First-principles data

PBEsol run on La2Fe2Ag (space group Cmmm) finished: density = 7.848 g/cc, average nearest-neighbor distance = 2.633 Å, lattice constant a = 3.784 Å, cell length b = 13.68 Å, lattice constant c = 4.065 Å, mean distance between the iron site and the 9 closest atoms = 2.785 Å
r2SCAN run on Cs2PdPt2Se4 (space group Fmmm, #69) finished: average volume per atom = 29.8 A^3/atom
r2SCAN run on ordered ZrNiCuIn0.5Al0.5 (space group P-4m2, #115) finished: intensity reflection coefficient at 450 nm = 45 %, intensity reflection coefficient at 550 nm = 40 %, intensity reflection coefficient at 633 nm = 45 %, intensity reflection coefficient at 650 nm = 46 %
HSE06 run on Ag2Pt3O8 (space group C2/m, #12) finished: largest unsigned sphere-projected magnetic moment among silver sites = 0.25 μB, largest unsigned sphere-projected magnetic moment among oxygen sites = 0.20 μB, largest unsigned sphere-projected magnetic moment among platinum sites = 0.13 μB
r2SCAN run on TlFe3Te3 (space group P21/m) finished: density = 7.35 g/cc
r2SCAN run on CaPuF6 (space group Fm-3m, #225) finished: average electron effective mass = 23.00 m_0
r²SCAN+SOC run on IrAuSn4 (space group P4/mmm) finished: E_f = -0.17 eV/atom
r²SCAN shifted to the HSE06 gap run on Y2MgPdO6 (space group R-3) finished: optical absorption edge at 1 μm⁻¹ (direct transitions only) = 3.89 eV, computed absorption onset relative to the band gap = 0.19 eV, optical absorption edge at 10 μm⁻¹ (direct transitions only) = 4.22 eV, direct contribution to the absorption coefficient at 589 nm = 0.00 per μm, maximum theoretical PV efficiency for a 0.5-micrometer-thick absorber (direct absorption only) = 0.2 %
r2SCAN run on Ti3NbRu4 (space group Pmmm, #47) finished: intensity reflection coefficient at 450 nm = 64 %, intensity reflection coefficient at 550 nm = 58 %, intensity reflection coefficient at 633 nm = 57 %, intensity reflection coefficient at 650 nm = 57 %
r2SCAN run on NaAg3ZrSe4 (space group P-43m, #215), (111) in-plane biaxial strain of -2% finished: lowest optical-branch frequency at the BZ center (negative for an imaginary mode) = 32.46 cm^-1, ε∞ (isotropic average) = 5.292, long-wavelength refractive index n∞ averaged over polarisation directions = 2.300
PBEsol run on Y12In3Al (space group P4/mmm), Tl substituting for In (site 2 of 2), 1 in 6 finished: electronic density of states near the Fermi level (within about 0.4 eV) = 1.157 states/eV per atom
r2SCAN run on TaIrSi (space group Pnma, #62) finished: average volume per atom = 14.7 A^3/atom; vs observed: volume = 14.64 Å³/atom (diffraction)
PBEsol run on Ba2PtCu (space group Amm2) finished: bulk elastic modulus = 32 GPa
r2SCAN run on ErPtAl (space group Pnma, #62) finished: ωp = 3.71 eV, root-mean-square Fermi velocity = 4.96 ×10⁵ m/s, bulk resistivity × electron mean free path = 19.5 ×10⁻¹⁶ Ω m², minimum plasma frequency = 2.95 eV, maximum plasma frequency = 4.04 eV, figure of merit ρλ along the optimal transport axis = 16.6 ×10⁻¹⁶ Ω m²
r2SCAN run on Bi3CuO6 (space group Cmc21) finished: magnetic moment per atom = 0.02 μ_B/atom
r2SCAN run on Er3Ni7B2 (space group P6_3/mmc, #194) finished: maximum ρλ over the transport axes = 23.3 ×10⁻¹⁶ Ω m²
r2SCAN run on Zr2Co2In (space group Cmmm, #65) finished: average QTAIM atomic volume of Zr = 15.2 Å³, average QTAIM atomic volume of Co = 16.2 Å³, average QTAIM atomic volume of In = 25.8 Å³
r²SCAN+rVV10 run on Rb4KCe3Se8 (space group R-3m, #166) finished: magnetization = 0.022 T, spin polarization of the density of states at the Fermi level = 100 %
r²SCAN with HSE06 band edges run on orthorhombic lanthanum lutetium oxide, vanadium substitutional on Lu, growth conditions giving the lowest defect formation energy finished: E_form at the VBM (q = +2) = -4.40 eV, E_form at the VBM (q = +1) = -2.21 eV, E_form at the VBM (q = 0) = 0.62 eV, E_form at the VBM (q = -1) = 4.49 eV, E_form at the VBM (q = -2) = 11.04 eV
r2SCAN run on wurtzite gallium mononitride (space group P6_3mc, #186), complex of a Sc substitutional on Ga and an As substitutional on N finished: ε(+1/+2) − Ev = -0.30 eV, ε(0/+1) − Ev = 0.12 eV
PBEsol run on FrInSe2 (space group R-3m, #166) finished: lowest optical-branch frequency at the BZ center (negative for an imaginary mode) = 42.97 cm^-1
r²SCAN+rVV10 with HSE06 band edges run on P4/mmm TiAl(101) on P2/c YTaO4(001) (remark: this method failed a lab check: a barrier's change between two metals on one substrate) finished: Schottky barrier Φn = 1.33 eV, Schottky barrier Φp = 4.30 eV
r²SCAN+rVV10 run on Ba2AuAl (space group R3m, #160) finished: Au local moment = 0.03 μB, Al local moment = 0.06 μB
r2SCAN run on Ba12Cl5F19 (space group P-62m, #189), (10-10) surface plane, Cl termination above Ba, from the bulk band edges finished: VBM depth below vacuum = 6.94 eV
r2SCAN run on Y4Ru2In5 (space group P2/m, #10) finished: imaginary part of the interband dielectric function at 0.5 eV = 108, imaginary part of the interband dielectric function at 0.75 eV = 63, imaginary part of the interband dielectric function at 1 eV = 38, imaginary part of the interband dielectric function at 1.25 eV = 26, imaginary part of the interband dielectric function at 1.5 eV = 22, imaginary part of the interband dielectric function at 2 eV = 15
r2SCAN run on CaYAu3 (space group Cmcm, #63) finished: Ca 3d PDOS at EF (states/eV/Ca atom) = 0.54, Y 4d PDOS at EF (states/eV/Y atom) = 1.16, Au 5d PDOS at EF (states/eV/Au atom) = 0.056
HSE06 run on ordered TiRhSb0.5As0.5 (space group P-4m2, #115) finished: bulk elastic modulus = 170 GPa
r2SCAN run on bismite (bismuth sesquioxide), (001) in-plane biaxial strain of +0.8% finished: average volume per atom = 16.9 A^3/atom; vs observed: unstrained Bi2O3 (P21/c): volume = 16.51 Å³/atom (diffraction)
r2SCAN run on Ta5P4 (space group I4/m) finished: imaginary part of the interband dielectric function at 0.5 eV = 52, imaginary part of the interband dielectric function at 0.75 eV = 48, imaginary part of the interband dielectric function at 1 eV = 31, imaginary part of the interband dielectric function at 1.25 eV = 27, imaginary part of the interband dielectric function at 1.5 eV = 28, imaginary part of the interband dielectric function at 2 eV = 18
r2SCAN run on Sc8Fe2Au (space group C2/m, #12) (remark: elastically unstable) finished: elastic constant C11 = 114 GPa, elastic constant C12 = 46.0 GPa, elastic constant C13 = 41.1 GPa, elastic constant C22 = 114 GPa, elastic constant C23 = 46.1 GPa, elastic constant C33 = 98.9 GPa
LDA run on NaAg3SnSe4 (space group P-43m, #215) finished: computed energy gap = 0.00 eV
r²SCAN with HSE06 band edges run on NaRhZrO4 (space group Imma, #74), vacancy on the Na sublattice, growth conditions giving the lowest defect formation energy (remark: further charges may be stable) finished: E_form (EF at midgap) = 0.71 eV